Simulation summary

CCl2F2 (dichlorodifluoromethane) (Fdd2), 6 GPa by MACE-MPA-0+D3(BJ) (machine-learned potential) (remark: doubtful: it relaxed to a cell whose proportions differ from the given one's by over 8%; without LO-TO splitting) => highest-frequency Γ mode without LO–TO splitting 1068 1/cm
strontium indium tantalum oxide SrInTaO5 (C2/c) by r2SCAN (remark: without LO-TO splitting) => highest-frequency Γ mode without LO–TO splitting 879 1/cm
calcium cadmium selenide CaCdSe2 (P4/mmm) by MACE-MPA-0 (machine-learned potential) (remark: without LO-TO splitting) => highest-frequency Γ mode without LO–TO splitting 185 1/cm
SeICl (P1) by PBEsol+D3 (remark: without LO-TO splitting) => highest-frequency Γ mode without LO–TO splitting 325 1/cm
ordered In0.75Al0.25P0.5Sb0.5 (Pmm2), lattice parameters set to In3AlAs2Sb2 values by PBEsol (remark: without LO-TO splitting) => highest-frequency Γ mode without LO–TO splitting 332 1/cm
Al3AsSb2 (I-4m2) by PBEsol (remark: without LO-TO splitting) => highest-frequency Γ mode without LO–TO splitting 349 1/cm
rubidium lanthanum oxide RbLaO2 (P6_3/mmc), lattice parameters set to KLaO2 values by PBEsol (remark: without LO-TO splitting) => highest-frequency Γ mode without LO–TO splitting 441 1/cm
intermetallic Ti2Cr (Cmcm) by HSE06 (remark: without LO-TO splitting) => highest-frequency Γ mode without LO–TO splitting 325 1/cm
intermetallic Fe2PtPd (P4/mmm), +2.4% biaxial (001) strain at constant perpendicular cell length by EAM (force field) (remark: without LO-TO splitting) => highest-frequency Γ mode without LO–TO splitting 224 1/cm
gadolinium scandium oxide Gd3ScO (Pm-3m), +2.4% biaxial (001) strain at constant perpendicular cell length by PBEsol (remark: not the ground state; without LO-TO splitting) => highest-frequency Γ mode without LO–TO splitting 301 1/cm
In4P2AsSb (P-42m) by PBEsol (remark: without LO-TO splitting) => highest-frequency Γ mode without LO–TO splitting 291 1/cm
CsAcSeTe (R3m) by BEEF-vdW (remark: without LO-TO splitting) => highest-frequency Γ mode without LO–TO splitting 126 1/cm
WNbSi2C4 (P3m1) by PBEsol (remark: without LO-TO splitting) => highest-frequency Γ mode without LO–TO splitting 807 1/cm
intermetallic SrCa2Ga (P4/mmm) by PBEsol (remark: without LO-TO splitting) => highest-frequency Γ mode without LO–TO splitting 171 1/cm
ordered Mg0.25Zn0.75WO4 (P2) by r2SCAN (remark: without LO-TO splitting) => highest-frequency Γ mode without LO–TO splitting 908 1/cm
NiPS3 (nickel phosphorus trisulfide) (R-3) by r2SCAN+rVV10 (remark: without LO-TO splitting) => highest-frequency Γ mode without LO–TO splitting 572 1/cm; vs measured: NiPS3 (monoclinic layered, C2/m): highest zone-centre phonon 589.6 cm⁻¹ (single crystal, 4 K, Raman scattering)